Computed values

Within v2-sregTM, CdBe₇S₅Se₃ (P3m1) (biaxially strained by +1.5% in the (0001) plane, cell otherwise fixed) is found to have a theoretical E_g^dir of 2.289 eV.
YVS₄ (P1̄) (P = 2 GPa) was studied in DD-RSH-CAM, where its theoretical E_g^dir equals 2.720 eV.
Ag₂VPO₆ (C2/m) was studied in vdW-DF-cx, where its theoretical E_g^dir equals 1.986 eV.
Within PBEsol, CdIn₂SiO₆ (R3̄) is found to have a theoretical E_g^dir of 1.362 eV.
Within HSE06, Mg₂BeHgZn₂Te₆ (C2) (sheared by +6.75% between the [100] and [010] axes) is found to have a theoretical E_g^dir of 1.839 eV.
Ba3SiSe5 (I4/mcm) was studied in M06-2X, where its theoretical E_g^dir equals 4.614 eV. In the lab, Ba3SiSe5 (orthorhombic, Pnma) shows a band gap of 2.58 eV.
Within r²SCAN+D3(BJ), 4H-tin(IV) sulfide (sheared by +5.4% between the [0001] and [11̄00] axes) is found to have a theoretical E_g^dir of 1.863 eV. In experiments on unstrained SnS2 (CdI2 type (C6), P-3m1), the smallest direct gap is 2.88 eV (direct transition, optical absorption).
Within HSE06@PBE, hexagonal lithium phosphide is found to have a theoretical E_g^dir of 2.882 eV.
Within rev-vdW-DF2, RbCdSbBr₃Cl₃ (P1) is found to have a theoretical E_g^dir of 3.136 eV.
MgAgCl₃ (P2₁/m) was studied in LDA, where its theoretical E_g^dir equals 2.559 eV.
perovskite zinc metagermanate (Pnma) was studied in HSE06, where its theoretical E_g^dir equals 3.907 eV and its median energy of optical excitations equals 11.79 eV.
Cu₂InAlO₄ (P2/m) (under biaxial strain of -0.5% in the (100) plane) was studied in r²SCAN+D4, where its theoretical E_g^dir equals 1.538 eV.
Within TASK, MgSe₂ (I4/mcm) is found to have a theoretical E_g^dir of 1.899 eV.
Within DD-RSH-CAM, C₅FeSe₅ (C2/c) is found to have a theoretical E_g^dir of 2.908 eV.
Tl2HSeBr (P21/m) (+1.2% biaxial strain in the (001) plane) was studied in HSE06, where its theoretical E_g^dir equals 2.275 eV.
Hg2Zn2Se3Te (Pm) (on the lattice of Cd2Zn2Se3Te) was studied in mBJ, where its theoretical E_g^dir equals 0.892 eV.
Sn₂Cd₃S₃Se₂ (R3m) was studied in r2SCAN, where its theoretical E_g^dir equals 0.991 eV.
InAlP₂ (P4̄m2) (under biaxial strain of +1% in the (110) plane) was studied in DD-RSH-CAM, where its theoretical E_g^dir equals 2.315 eV. As measured, Al0.5In0.5P (alloy, F-43m) has a smallest direct gap of 2.61 eV (film, 6e+17 carriers per cm³, p-type cladding layer in laser structure, photoreflectance).
Ga₂B₅N₆P (R3m) (under biaxial strain of +2% in the (0001) plane) was studied in PBEsol (remark: doubtful: the gap is so narrow that the bands may be crossed or inverted), where its theoretical E_g^dir equals 0.926 eV.
RbLaS₂ (R3m) (with the lattice vectors of CsLaS₂) was studied in HSE06, where its theoretical E_g^dir equals 3.813 eV.
Within rVV10, IrPS₃Se (C2/m) is found to have a theoretical E_g^dir of 1.309 eV.
Within LAK, Ta₂O₅ (tantalum(V) oxide) (C2/m) (under biaxial strain of -0.75% in the (010) plane) is found to have a theoretical E_g^dir of 4.102 eV. As measured, unstrained Ta2O5 (Amm2) has a band gap of 4.0 eV (powder, diffuse reflectance).
Mg₄NbPN₆ (Cm) (with the lattice vectors of Mg₄AsPN₆) was studied in optPBE-vdW, where its theoretical E_g^dir equals 2.361 eV.
AuGaTe₂ (I4̄2d) was studied in mBJ, where its theoretical E_g^dir equals 0.156 eV.